Simulation summary

crystal & space group & case & observed & theory & remark & result \\
\hline
monoclinic XeF3(010)/half-Heusler NbFeSb(110) stack & - & - & - & r2SCAN+rVV10 & - & work of separation (WoS) 3.90 J m⁻²; shortest interatomic distance across the interface 1.88 Å; interface dipole potential step ΔV 3.02 eV \\
Sc2Mg2Cu3 & R-3m & - & - & r²SCAN & - & abs(C_Q) for Mg 4.60 MHz; highest ν_NQR(Mg) 1.38 MHz \\
Sc6Ga2N & Fm-3m & - & - & r²SCAN & the magnetic order is undecided & maximum local moment m_max 0.08 μB; magnetization 0.08 T; absolute DOS spin polarization at E_F 3 %; lowest energy among non-FM spin configurations, referenced to FM 0.7 meV per magnetic atom \\
C8H15AlN4O8P2 & P-1 & - & - & r2SCAN+rVV10 & - & formation energy relative to the convex hull 117 meV atom⁻¹; cohesive energy of the solid 4.83 eV per atom; crystal density 1.77 g/cc \\
Ba4In2Te2S5 & P4/mbm & - & - & r2SCAN+rVV10 & - & m_e* (∥ ab) 3.1 m_0; electron effective mass along the c axis 2.2 m_0 \\
KInPuCl5 & P-1 & - & - & r2SCAN+U & - & ΔE_f -2.02 eV per atom \\
BaSrLuAsO6 & F-43m & - & - & r²SCAN & - & crystal density 7.259 g/cc; mean nearest-neighbor separation 2.083 Å; a 8.054 Å; average distance from Ba to its 12 nearest neighbors 2.852 Å; average distance from Sr to its 12 nearest neighbors 2.852 Å \\
crystalline HfWC2 gate on amorphous HfO2, with 4.5 O/nm² at the interface & - & - & - & r2SCAN with HSE06 band edges & a learned potential made the glass; doubtful & Schottky barrier to the valence band 3.972 eV \\
InGaTe & P21/m & - & - & rev-vdW-DF2 & - & crystal density 6.03 g/cc; energy relative to competing phases 41 meV atom⁻¹; DOS at E_F 0.21 per eV per atom \\
Pt3NiTe8 & R-3m & - & - & r2SCAN+rVV10 & doubtful: it includes the strain energy of another functional's geometry & ΔE_f -0.35 eV per atom \\
TiNbPd4 & Pmmm & - & - & r²SCAN & - & occupation n_3d per Ti atom 2.7; band center ε_3d − E_F of occupied Ti states -2.03 eV; occupation n_4d per Nb atom 4.1; band center ε_4d − E_F of occupied Nb states -2.56 eV; occupation n_4d per Pd atom 9.2; band center ε_4d − E_F of occupied Pd states -3.36 eV \\
ordered ScGa0.5Al0.5 & Fm-3m & - & - & MACE-MPA-0 (machine-learned potential) & - & bulk elastic modulus 79 GPa \\
BaCa2Zn2CdIn & R3m & 1 + 1 superlattice & - & rev-vdW-DF2 & - & computed E_g 0.00 eV \\
fcc Al(110)/monoclinic BaTi2O5(10-1) stack & - & - & - & r2SCAN+rVV10 & - & shortest interatomic distance across the interface 1.80 Å; interface dipole potential step ΔV 0.157 eV \\
Pt2SnO6 & C2/m & - & - & r2SCAN+rVV10 & - & shear modulus 58.2 GPa; elastic modulus 145 GPa; Poisson's coefficient ν 0.24; crystal density 9.29 g/cc; B 56.8 GPa; Ranganathan–Ostoja-Starzewski anisotropy index 6.6 \\
hexagonal BaAg5(0001)/fluorite CaF2(111) stack & - & - & - & r2SCAN+rVV10 & this method failed a lab check: work of separation & work of separation (WoS) 0.415 J m⁻² \\
ScTeSe & Cmcm & - & - & r2SCAN+rVV10 & - & scandium 3d density of states at the Fermi energy per eV per scandium atom 0.31; tellurium 5s density of states at the Fermi energy per eV per tellurium atom 0.023; tellurium 5p density of states at the Fermi energy per eV per tellurium atom 0.21; selenium 4p density of states at the Fermi energy per eV per selenium atom 0.027 \\
A-type dysprosium oxide & - & - & Dy2O3 (Ia-3): density = 8.1 g/cm³ (X-ray density) & r²SCAN & 4f levels left out & formation energy relative to the convex hull 44 meV atom⁻¹; crystal density 9.21 g/cc \\
defect chalcopyrite cadmium aluminum selenide & - & - & band gap = 3.08 eV (13 K, optical energy gap) & GGA-PBEsol & - & computed min. direct gap 2.038 eV \\
PtCu6Au & P4/mmm & - & - & r²SCAN & - & C_abs/V of a small sphere in water (400–700 nm) 21 μm²/μm³; C_abs/V of a small sphere in water (700–1350 nm) 3.5 μm²/μm³ \\
TiVO3 & R-3 & - & - & hybrid HSE06, Reuss's bound at 300 K & - & K_R (300 K, HSE06) 177.8 GPa \\
W0.7Nb0.12B0.18 glass & - & - & - & r²SCAN & a learned potential made the glass; this method failed its lab check & total thermal conductivity at 300 K 5.21 W/(m·K); electronic thermal conductivity κ_e at T = 300 K 4.65 W/(m·K); phononic thermal conductivity k_ph at 300 K 0.56 W/(m·K) \\
Sb8Se3 & R-3m & - & - & r2SCAN+rVV10 & - & mean Bader atomic volume of antimony 29.2 Å^3; mean Bader atomic volume of selenium 29.3 Å^3 \\
CuHgSeBr & Pmma & Cu_Hg center, Wyck. 2f, x/a = 0.25, y/b = 0.5, z/c = 0.72 & - & HSE & - & (0/1-) defect level above the top of the valence band 0.45 eV; (0/1-) defect level below the bottom of the conduction band 1.36 eV \\